First-principles data

When Co₃U₂Ge (P6₃/mmc) is calculated with r2SCAN meta-GGA, the phonon entropy at 50 K is 21.6 J/(mol K), the phonon entropy at 100 K is 70.2 J/(mol K), the phonon entropy at 200 K is 151.2 J/(mol K), the phonon entropy at 298 K is 205.8 J/(mol K), the phonon entropy at 600 K is 307.2 J/(mol K) and the phonon entropy at 1000 K is 382.8 J/(mol K). We ran r2SCAN+rVV10, harmonic on ThCa₂F₆ (P6₃/mmc) and found that its upper bound over lower bound of the lowest forbidden phonon frequency range (DFT-r2SCAN, 1 if there is none) is 1, its zero-point energy (ZPE) calculated with r2SCAN is 44.4 meV atom⁻¹ and its entropy of lattice vibrations at 298 K at the r2SCAN level is 229.5 J/(mol K). We ran r2SCAN meta-GGA on AlHfPd₂ (P6₃/mmc) and found that its convex hull distance ΔE_hull is 0.0 meV atom⁻¹, its cohesive energy per atom is 5.38 eV per atom, its density of states at the Fermi level is 0.57 per eV per atom, its bare Sommerfeld coefficient is 5.32 mJ/(mol K²), its theoretical density is 10.32 g/cm^3 and its SOC-corrected formation energy is -0.842 eV per atom. When Al₃Ca₂O₆ (I4̄3m) is calculated with PBEsol, quasi-harmonic to first order, at constant pressure, with the electrons' part, if any, the heat capacity at constant pressure at 300 K by PBEsol is 196 J/(mol K). When CuPd (P-6m2) is calculated with DFT (PBEsol), the frequency of the lowest Γ-point optical mode (negative values denote imaginary frequencies) is 107.1 cm⁻¹, the isotropically averaged linear thermal expansion coefficient (TEC) at 300 K is 12.05 10⁻⁶/K, the α_⊥c(300 K) is 12.93 10⁻⁶/K, the linear thermal expansion coefficient parallel to the c axis at 300 K is 10.30 10⁻⁶/K, the thermodynamic Grüneisen parameter γ_th at 300 K is 2.200 and the constant-pressure heat capacity (Cp) at 300 K is 49.22 J/(mol K). We ran PET-OMAD-S (machine-learned potential) on gray arsenic (As) (R3̄m) and found that its frequency of the lowest Γ-point optical mode (negative values denote imaginary frequencies) is 144.4 cm⁻¹, its isotropically averaged linear thermal expansion coefficient (TEC) at 300 K is 20.82 10⁻⁶/K, its α_⊥c(300 K) is 0.020 10⁻⁶/K, its linear thermal expansion coefficient parallel to the c axis at 300 K is 62.44 10⁻⁶/K, its thermodynamic Grüneisen parameter γ_th at 300 K is 1.599 and its constant-pressure heat capacity (Cp) at 300 K is 24.55 J/(mol K). Experiment gives As (R-3m) a linear thermal expansion coefficient of 15.5 10⁻⁶/K (300 K), a linear thermal expansion coefficient of 1.2 10⁻⁶/K (trigonal, in the basal plane, 283 K), a linear thermal expansion coefficient of 44.3 10⁻⁶/K (powder, along c, 301 to 473 K, X-ray diffraction), a Grüneisen parameter of 1.44 (298 K) and a heat capacity of 25 J/(mol K) (298 K). We ran r2SCAN meta-GGA on ScNbNi2Sn2 (R3m) and found that its heat capacity at constant volume (50 K) is 30.6 J/(mol K), its heat capacity at constant volume (100 K) is 85.8 J/(mol K), its heat capacity at constant volume (200 K) is 127.8 J/(mol K), its heat capacity at constant volume (298 K) is 139.2 J/(mol K), its heat capacity at constant volume (600 K) is 147.0 J/(mol K) and its heat capacity at constant volume (1000 K) is 148.8 J/(mol K). We ran r2SCAN meta-GGA on amorphous Mg45Ca36Zr19 (remark: a learned potential made the glass; the alloy has partly unmixed) and found that its phonon entropy at 300 K is 4.55 k_B per atom and its vibrational zero-point energy is 26.6 meV atom⁻¹. We ran r2SCAN meta-GGA on Zn₃Zr₃C (Fd3̄m) and found that its convex hull distance ΔE_hull is 0.0 meV atom⁻¹, its cohesive energy per atom is 4.72 eV per atom, its density of states at the Fermi level is 0.70 per eV per atom, its bare Sommerfeld coefficient is 11.48 mJ/(mol K²) and its theoretical density is 7.08 g/cm^3. When CsPdCl3 (Ibam) is calculated with r2SCAN+rVV10, the heat capacity at constant volume (50 K) is 56.5 J/(mol K), the heat capacity at constant volume (100 K) is 86.0 J/(mol K), the heat capacity at constant volume (200 K) is 110.0 J/(mol K), the heat capacity at constant volume (298 K) is 117.5 J/(mol K), the heat capacity at constant volume (600 K) is 123.0 J/(mol K) and the heat capacity at constant volume (1000 K) is 124.0 J/(mol K). We ran PBEsol+DMFT on Ru₄MoTi₅ (P4/mmm) and found that its Sommerfeld coefficient is 14.07 mJ/(mol K²). We ran PET-MAD, harmonic, at constant volume, on a structure that the potential relaxed and DFT didn't on IrO₅As (P2₁2₁2₁) and found that its harmonic heat capacity at 298 K by a learned potential is 126.0 J/(mol K). We ran r2SCAN meta-GGA on FeMnHf (Imma) and found that its convex hull distance ΔE_hull is 59 meV atom⁻¹, its cohesive energy per atom is 4.92 eV per atom, its density of states at the Fermi level is 0.57 per eV per atom, its bare Sommerfeld coefficient is 4.05 mJ/(mol K²), its theoretical density is 10.96 g/cm^3 and its SOC-corrected formation energy is -0.170 eV per atom. When rock-salt zirconium monocarbide (ZrC) (Fm3̄m) is calculated with r2SCAN meta-GGA, the specific heat (300 K) is 0.371 kJ/(kg K) and the electronic part of the specific heat is 0.2 J/(mol K). When GaFeGe (Fddd) is calculated with r2SCAN meta-GGA, the convex hull distance ΔE_hull is 107 meV atom⁻¹, the cohesive energy per atom is 3.76 eV per atom, the density of states at the Fermi level is 0.47 per eV per atom, the bare Sommerfeld coefficient is 3.36 mJ/(mol K²) and the theoretical density is 7.53 g/cm^3. We ran r2SCAN+rVV10 on Zn₂Pt₄La₂Sr₃ (P3̄m1) and found that its convex hull distance ΔE_hull is 103 meV atom⁻¹, its cohesive energy per atom is 4.60 eV per atom, its density of states at the Fermi level is 0.46 per eV per atom, its bare Sommerfeld coefficient is 11.9 mJ/(mol K²), its theoretical density is 8.13 g/cm^3 and its SOC-corrected formation energy is -0.731 eV per atom. We ran r2SCAN meta-GGA on Li4BaAg2 (P42/mnm) and found that its convex hull distance ΔE_hull is 8 meV atom⁻¹, its cohesive energy per atom is 2.15 eV per atom, its density of states at the Fermi level is 0.56 per eV per atom, its bare Sommerfeld coefficient is 9.31 mJ/(mol K²) and its theoretical density is 3.85 g/cm^3. We ran PBEsol+DMFT on Au3Pd (I4/mmm) (on the lattice of Au3Cu) and found that its Sommerfeld coefficient is 2.572 mJ/(mol K²). We ran r2SCAN+rVV10 on Bi₃MgBa₂ (Pnma) and found that its convex hull distance ΔE_hull is 52 meV atom⁻¹, its cohesive energy per atom is 3.18 eV per atom, its density of states at the Fermi level is 0.34 per eV per atom, its bare Sommerfeld coefficient is 4.86 mJ/(mol K²), its theoretical density is 7.00 g/cm^3 and its SOC-corrected formation energy is -0.868 eV per atom. When W3Ni3C (Fd-3m) is calculated with r2SCAN meta-GGA, the convex hull distance ΔE_hull is 75 meV atom⁻¹, the cohesive energy per atom is 6.51 eV per atom, the density of states at the Fermi level is 0.86 per eV per atom, the bare Sommerfeld coefficient is 14.14 mJ/(mol K²), the theoretical density is 14.73 g/cm^3 and the SOC-corrected formation energy is -0.004 eV per atom. When AuTi₂ZrO (P4/mmm) is calculated with r2SCAN meta-GGA, the convex hull distance ΔE_hull is 31 meV atom⁻¹, the cohesive energy per atom is 5.66 eV per atom, the density of states at the Fermi level is 0.40 per eV per atom, the bare Sommerfeld coefficient is 4.75 mJ/(mol K²), the theoretical density is 8.70 g/cm^3 and the SOC-corrected formation energy is -1.421 eV per atom. We ran PET-OMAD-S (machine-learned potential) on AlNbO4 (P2/c) and found that its frequency of the lowest Γ-point optical mode (negative values denote imaginary frequencies) is 149.4 cm⁻¹, its isotropically averaged linear thermal expansion coefficient (TEC) at 300 K is 5.439 10⁻⁶/K, its thermodynamic Grüneisen parameter γ_th at 300 K is 1.090, its constant-pressure heat capacity (Cp) at 300 K is 107.40 J/(mol K) and its entropy at 298.15 K is 88.14 J/(mol K). Experiment gives AlNbO4 (C2/m) a heat capacity of 98.88 J/(mol K) (polycrystal, 273 K, DSC). When Ba3PtS2 (Immm) is calculated with r2SCAN+rVV10, the phonon entropy at 50 K is 48.0 J/(mol K), the phonon entropy at 100 K is 115.8 J/(mol K), the phonon entropy at 200 K is 207.0 J/(mol K), the phonon entropy at 298 K is 264.0 J/(mol K), the phonon entropy at 600 K is 367.2 J/(mol K) and the phonon entropy at 1000 K is 443.4 J/(mol K). When Cr₄P₃ (C2/m) is calculated with r2SCAN meta-GGA, the convex hull distance ΔE_hull is 0.0 meV atom⁻¹, the cohesive energy per atom is 3.94 eV per atom, the density of states at the Fermi level is 0.44 per eV per atom, the bare Sommerfeld coefficient is 7.28 mJ/(mol K²) and the theoretical density is 5.17 g/cm^3. We ran r2SCAN meta-GGA on Ga₄Ir₂NiCa (R3̄m) and found that its convex hull distance ΔE_hull is 73 meV atom⁻¹, its cohesive energy per atom is 4.55 eV per atom, its density of states at the Fermi level is 0.50 per eV per atom, its bare Sommerfeld coefficient is 9.44 mJ/(mol K²), its theoretical density is 9.54 g/cm^3 and its SOC-corrected formation energy is -0.500 eV per atom. When YLa₄Sb₅ (I4/m) is calculated with r2SCAN+rVV10, the convex hull distance ΔE_hull is 13 meV atom⁻¹, the cohesive energy per atom is 5.01 eV per atom, the density of states at the Fermi level is 0.09 per eV per atom, the bare Sommerfeld coefficient is 2.0 mJ/(mol K²), the theoretical density is 6.16 g/cm^3 and the SOC-corrected formation energy is -1.489 eV per atom. We ran r2SCAN+rVV10 on NpCsSe₃ (Pm3̄m) and found that its convex hull distance ΔE_hull is 81 meV atom⁻¹, its cohesive energy per atom is 4.17 eV per atom, its density of states at the Fermi level is 0.27 per eV per atom, its bare Sommerfeld coefficient is 3.15 mJ/(mol K²) and its theoretical density is 6.13 g/cm^3. When SnHgAg₂Te₂Se₂ (C2) is calculated with r2SCAN+rVV10, the heat capacity at constant volume (50 K) is 106.4 J/(mol K), the heat capacity at constant volume (100 K) is 160.0 J/(mol K), the heat capacity at constant volume (200 K) is 188.0 J/(mol K), the heat capacity at constant volume (298 K) is 194.4 J/(mol K), the heat capacity at constant volume (600 K) is 198.4 J/(mol K) and the heat capacity at constant volume (1000 K) is 199.2 J/(mol K). We ran PET-MAD, harmonic, on a structure that the potential relaxed and DFT didn't on ScCuO (R3) and found that its MLIP ratio of the top to the bottom of the first phonon gap (1 if gapless) is 1, its E_ZP (ML potential) is 50.2 meV atom⁻¹ and its vibrational entropy at 298 K from a machine-learning potential is 76.8 J/(mol K). We ran r2SCAN, quasi-harmonic to first order, at constant pressure, with the electrons' part, if any on AgYO₂ (P2₁/c) and found that its C_P (r²SCAN, T = 300 K) is 86.4 J/(mol K). We ran PET-MAD, harmonic, at constant volume, on a structure that the potential relaxed and DFT didn't on Nb₃Ge₅ (I4̄2m) and found that its harmonic heat capacity at 298 K by a learned potential is 185.6 J/(mol K). When 1T-palladium diselenide (PdSe2) (P3̄m1) (+0.75% shear strain between [0001] and [1-100]) is calculated with PBEsol+DMFT, the Sommerfeld coefficient is 3.123 mJ/(mol K²).